First-principles data

compound  symmetry  method  volume [Å³ per atom]  experiment
Sc$_{2}$TiN$_{2}$  R$\bar{3}$m, no. 166  PET-MAD-S 1.6 (machine-learned potential)  13  -
NbVO$_{4}$  Pbcn, no. 60  HSE06  11  -
FePdSb4  P21/c  r²SCAN  22  -
Tl2TeI6  P21/c  LAK  44  volume 40.12 Å³/atom (diffraction)
K$_{3}$(O$_{2}$)I  P4/mmm, no. 123  HSEsol  27  -
CsYSTe  R3m, no. 160  r²SCAN  34  -
Ag2Cu3Al2  C2/m  PET-MAD-S 1.6 (machine-learned potential)  14  -
Pb$_{2}$ScSbO$_{6}$  R3, no. 146  r²SCAN  13  -